Computed values

Q: What does r²SCAN give for In₄PdPt₂ (R3̄m)?
A: The volume is 21 A^3/atom.

Q: What does HSE06 give for Al₄As₆Ga₃Sb (Imm2)?
A: The volume is 24 A^3/atom.

Q: What does LDA give for rock-salt InP (Fm3̄m)?
A: The volume is 20 A^3/atom.
Experiment gives InP (F-43m) a volume of 25.41 Å³/atom (diffraction).

Q: What does r²SCAN give for Sc4AgGaAl2 (R-3m)?
A: The volume is 19 A^3/atom.

Q: What does PET-MAD-S 1.6 (machine-learned potential) give for CdHg4S2Te3 (Cm)?
A: The volume is 32 A^3/atom.

Q: What does r²SCAN give for InPO₄·H₂O (P1̄)?
A: The volume is 10 A^3/atom.
Experimentally, it has a volume of 10.28 Å³/atom (diffraction).

Task: estimate the r²SCAN result for Ge₃PbSi (Imm2) (-3% [010] uniaxial strain).
Answer: volume 25 A^3/atom

Task: estimate the r2SCAN+rVV10 result for Be₂Te₃Zn (Cc).
Answer: volume 24 A^3/atom

Q: What does PBEsol give for BrCs₂I₃Pb (Immm) ((001) biaxial strain, ε = +1.6%)?
A: The volume is 51 A^3/atom.

Task: estimate the r2SCAN+rVV10 result for La4PS3 (Pm-3m).
Answer: volume 26 A^3/atom

Q: What does r²SCAN give for AuZn₅ (P6̄2m)?
A: The volume is 15 A^3/atom.

Task: estimate the HSE06 result for CaGeO₃ (R3̄).
Answer: volume 12 A^3/atom
Measurements on CaGeO3 (Pnma) find a volume of 10.32 Å³/atom (diffraction).